DFT results

* LaRhIn2 (space group Cmcm): PBE incompressibility 76 GPa
* body-centered cubic metallic lithium: PBE N(E) within ~0.4 eV of EF 0.485 states/eV per atom, Voigt–Reuss–Hill shear modulus 4.33 GPa, modulus of elasticity (Hill average) 11.76 GPa, stiffness matrix element C11 14.94 GPa, stiffness matrix element C12 13.41 GPa, stiffness matrix element C44 11.02 GPa [experiment: shear modulus 4.24 GPa (bcc, 298 K), Young's modulus 11.7 GPa (bcc), C11 13.5 GPa (bcc, 298 K), C12 11.4 GPa (bcc, 298 K), C44 8.78 GPa (bcc, single crystal, 298 K)]
* Be2BrF3 (space group No. 5): r2SCAN, with polar phonons by Feynman's polaron phonon-renormalised electron mass (Fröhlich polaron) 0.751 mₑ
* Lu2MoO4(SeO3)2 (space group No. 2): r²SCAN density 6.53 g/cm^3, energy relative to competing phases 1 meV per atom, cohesive energy (E_coh) 5.45 eV per atom
* NiScO2 (space group No. 166): r2SCAN+U ΔEf -2.5 eV per atom
* wurtzite cobalt monoxide, double counting: following, kelvin: 600: PBEsol+DMFT at 600 K proportion of states on the magnetic ions at the poorer edge of the DMFT band gap, defined as 0 if the gap is absent or set by a broad band 0.0 %, DMFT average long-lived local moment per Co atom 2.9 Bohr magnetons
* Ag3AsO3 (space group No. 161): PBE0@PBE calculated band gap 3.7 eV
* TaNbSi (space group P3m1): r²SCAN stiffness matrix element C13 140.8 GPa, stiffness matrix element C33 279.4 GPa, stiffness matrix element C44 77.53 GPa, unscreened plasma energy averaged over polarisation directions 4.704 eV, unscreened plasma energy in the basal plane 4.996 eV, Drude ħω_p (c-axis component) 4.058 eV
* ordered KI0.75Cl0.25 (space group No. 221): PBEsol directionally averaged hole effective mass (harmonic mean) 1.036 mₑ, Voigt–Reuss–Hill shear modulus 6.66 GPa, modulus of elasticity (Hill average) 17.06 GPa, highest Γ-point phonon frequency of the simulation cell 126.0 cm^-1, VRH Poisson's ratio 0.281, longitudinal sound speed in the polycrystalline material 2.733 km s⁻¹
* NaCuH3 (space group No. 221): r²SCAN pressure derivative of the highest zone-centre vibrational frequency 31.05 cm⁻¹ per GPa, mode Grüneisen parameter of the highest-frequency zone-center phonon 1.71, smallest zone-centre mode Grüneisen parameter γi (ω > 50 cm⁻¹) 0.31, bulk modulus B under hydrostatic conditions 74 GPa, highest zone-centre vibrational wavenumber excluding the longitudinal-optical (LO) shift 1341 cm^-1
* YMgI5 (space group No. 87), Te substituting for I (Te_I): the study of a defect (r2SCAN+rVV10, against HSE06's band edges, with one trapped carrier's self-interaction removed) formation energy of the defect with the Fermi level at mid-gap, under growth conditions that favour it -0.08 eV
* KCaBi (space group No. 129): optB86b-vdW ΔEf -0.8 eV per atom
* PbBi2PdSe4 (space group No. 166): rev-vdW-DF2 density 8.28 g/cm^3, energy relative to competing phases 92 meV per atom, DOS at the Fermi level 0.03 per eV per atom
* CaAuIn2 (space group No. 63): r²SCAN volume 24 Å³/atom [experiment: volume 23.29 Å³/atom (diffraction)]
* 3C-silicon carbide (space group No. 216), +0.5% isotropic strain within the (001) plane: PBEsol lowest zone-center optical phonon frequency (negative if imaginary) 781.3 cm^-1
* TaWNb2 (space group F-43m): PW91 (remark: doubtful: it includes the strain energy of another functional's geometry) ΔEf 0.0 eV per atom